- Ba2BiAlSe5 in Cmc21: r²SCAN+rVV10 shear elastic modulus 20.5 GPa, Young's modulus of elasticity 52.8 GPa, lateral contraction ratio ν 0.29, ρ_calc 5.64 g/cm^3, modulus of hydrostatic compression 40.6 GPa, A^U 0.89
- tetragonal GeV₂O₆ in P4₂/mnm, No. 136, double counting: following, bands: r2scan, kelvin: 600: r²SCAN+DMFT at 600 K smaller of the magnetic-ion shares of the valence and conduction band edge states in DMFT, taken as 0 when no gap exists or a wide band sets it 87 %
- BaB2SnO6 in R-3: DFT (PBEsol) static relative permittivity 11 [experimental value: static permittivity = 8.5 (ceramic, commercial LTCC product)]
- monoclinic YPaS₄ in C2/m, No. 12, T = 300 K: r²SCAN+rVV10 median free path ℓ of the phonons that carry heat 61 nm, thermal-conductivity-weighted median phonon group velocity 2.7 km/s, median τph (heat carriers) 21 ps
- monoclinic NaAlW₂O₈ in C2/c, No. 15: r²SCAN+U bulk modulus K 43 GPa
- tetragonal Nb₂NiSn in P4/mmm, No. 123: DFT (r2SCAN) plasma frequency ωp 4.61 eV, Fermi-surface rms average of vF 3.85 ×10⁵ m/s, figure of merit ρ0λ 9.94 ×10⁻¹⁶ Ω m², ωp,min 3.39 eV, Drude plasma energy (maximum over directions) 5.12 eV, ρλ along the most favorable axis 8.06 ×10⁻¹⁶ Ω m²
- Heusler ScCu₂In in Fm3̄m, No. 225: DFT (r2SCAN) V/N 16 Å³ per atom [experimental value: volume = 16.09 Å³/atom (diffraction)]
- tetragonal SrPd₂SiAs in I4mm, No. 107: DFT (r2SCAN) plasma frequency ωp 4.59 eV, Fermi-surface rms average of vF 6.11 ×10⁵ m/s, figure of merit ρ0λ 14.5 ×10⁻¹⁶ Ω m², ωp,min 3.98 eV, Drude plasma energy (maximum over directions) 5.60 eV, ρλ along the most favorable axis 10.4 ×10⁻¹⁶ Ω m²
- orthorhombic MnNiSeS in Pmm2, No. 25, m/n superlattice, m = 3, n = 3: r²SCAN+rVV10 formation energy -0.4 eV/atom
- monoclinic MgAgAlSe₃ in Cm, No. 8: DFT (PBEsol) V/N 25 Å³ per atom
- tetragonal Sr₄PbTeSe₄ in I4/m, No. 87: DFT (r2SCAN) (remark: doubtful) electron effective mass m* 0.18 m_0
- orthorhombic Cs₂UAs₂O₉ in Pmmn, No. 59: DFT (r2SCAN) convex hull distance ΔE_hull 0.0 meV/atom, atomization energy per atom 4.92 eV/atom, ρ_calc 4.88 g/cm^3, formation energy per atom including spin-orbit coupling -2.203 eV/atom
- monoclinic Cu₂HgIn₂S₅ in Cm, No. 8: DFT (r2SCAN) formation energy -0.5 eV/atom
- cubic Cu₃PSe₄ in P4̄3m, No. 215: HSE03 frequency of the lowest Γ-point optical mode (negative values denote imaginary frequencies) 49.58 1/cm
- orthorhombic BaIn₂Sb₄ in Pnma, No. 62, temperature: 600, carriers: electrons, doping: 19: AMSET, without screening, in r²SCAN with spin-orbit coupling Seebeck coefficient calculated with AMSET at 600 K and an electron concentration of 10¹⁹ cm⁻³ -309 μV/K
- tetragonal Fe₄Ga in I4/m, No. 87, Fe vacancy hopping, path: the easiest: r²SCAN on a learned potential's paths migration energy 0.39 eV
- orthorhombic BaAu₂P₄ in Fddd, No. 70: DFT (r2SCAN) Ba root mean square displacement (1D RMSD) at 298 K 0.142 angstrom, Au root mean square displacement (1D RMSD) at 298 K 0.115 angstrom, P root mean square displacement (1D RMSD) at 298 K 0.114 angstrom
- Pb3O4 in Pbam: DFT (r2SCAN) minimum lead–oxygen bond distance d_min 2.16 angstrom
- rhombohedral KGaC₂O₆ in R3̄, No. 148: DFT (PBEsol) calculated smallest valence-to-conduction band gap at the same k-point 4.613 eV
- ungemachite (K₃Na₈Fe(NO₃)₂(SO₄)₆·6H₂O): r²SCAN+U+rVV10 bulk modulus K 34 GPa
- tetragonal Co₃ZnAl₂ in P4/mmm, No. 123: DFT (r2SCAN) imaginary part of the dielectric constant due to interband transitions at 0.5 eV 38, imaginary part of the dielectric constant due to interband transitions at 0.75 eV 23, imaginary part of the dielectric constant due to interband transitions at 1 eV 25, imaginary part of the dielectric constant due to interband transitions at 1.25 eV 27, imaginary part of the dielectric constant due to interband transitions at 1.5 eV 20, imaginary part of the dielectric constant due to interband transitions at 2 eV 17
- monoclinic Y₆PdSe₅ in C2/m, No. 12: DFT (r2SCAN) plasma frequency ωp 1.84 eV, Fermi-surface rms average of vF 3.32 ×10⁵ m/s, figure of merit ρ0λ 51.3 ×10⁻¹⁶ Ω m², ωp,min 1.64 eV, Drude plasma energy (maximum over directions) 1.98 eV, ρλ along the most favorable axis 44.8 ×10⁻¹⁶ Ω m²
- D024 TiPd₃ in P6₃/mmc, No. 194: DFT (r2SCAN) minimum Pd–Pd interatomic distance 2.75 angstrom, minimum titanium–palladium bond distance d_min 2.75 angstrom
- hexagonal WCo in P6₃/mmc, No. 194: DFT (r2SCAN) plasma frequency ωp 2.12 eV, Fermi-surface rms average of vF 2.18 ×10⁵ m/s, figure of merit ρ0λ 25.5 ×10⁻¹⁶ Ω m², ωp,min 2.02 eV, Drude plasma energy (maximum over directions) 2.16 eV, ρλ along the most favorable axis 25.3 ×10⁻¹⁶ Ω m²
- trigonal Y₃Cu₂Ga in P3̄m1, No. 164: DFT (r2SCAN) formation energy -0.4 eV/atom
- tetragonal Sr₄PbS₅(1 0 0) slab in I4/mmm, No. 139, thickness t = 4.2 Å: DFT (PBEsol) conduction band minimum below the vacuum level 2.3 eV
- triclinic In₂SiS₃ in P1̄, No. 2, 2D form, 2-layer slab: rVV10 cleavage energy Ecl 0.5 J m⁻²
- cubic Ba₃Ir₄Sn₄ in I4̄3m, No. 217: DFT (r2SCAN) λ_dip (reflectance) 550 nm, reflectivity at the dip wavelength 41 %
- amorphous Si₀.₄₃₃C₀.₅₆₇:H (33 at.% H, density 2.379 g/cm³): r²SCAN+rVV10 (remark: a learned potential made the glass) cv (harmonic, 100 K) 0.184 J g⁻¹ K⁻¹, cv (harmonic, 150 K) 0.361 J g⁻¹ K⁻¹, cv (harmonic, 200 K) 0.539 J g⁻¹ K⁻¹, cv (harmonic, 250 K) 0.707 J g⁻¹ K⁻¹, cv (harmonic, 300 K) 0.856 J g⁻¹ K⁻¹, cv (harmonic, 400 K) 1.09 J g⁻¹ K⁻¹
- monoclinic Tl₂U₃SbO₁₂ in C2/m, No. 12: r²SCAN+U width of the fully spin-polarized energy window below the VBM 0.89 eV, absolute difference between majority- and minority-spin CBM energies 0.01 eV
- tetragonal Zr₂MoCu(1 1 0) slab in P4/mmm, No. 123, thickness t = 9.4 Å: MGGAC electronic density of states near the Fermi level (within about 0.2 eV) 0.930 states/eV per atom
- orthorhombic BaSr₂Al₂Sn₂ in Immm, No. 71: DFT (r2SCAN) electric field gradient (EFG) Vzz at tin nuclei 5.24 ×10²¹ V/m², asymmetry parameter of the electric field gradient at Sn 0.73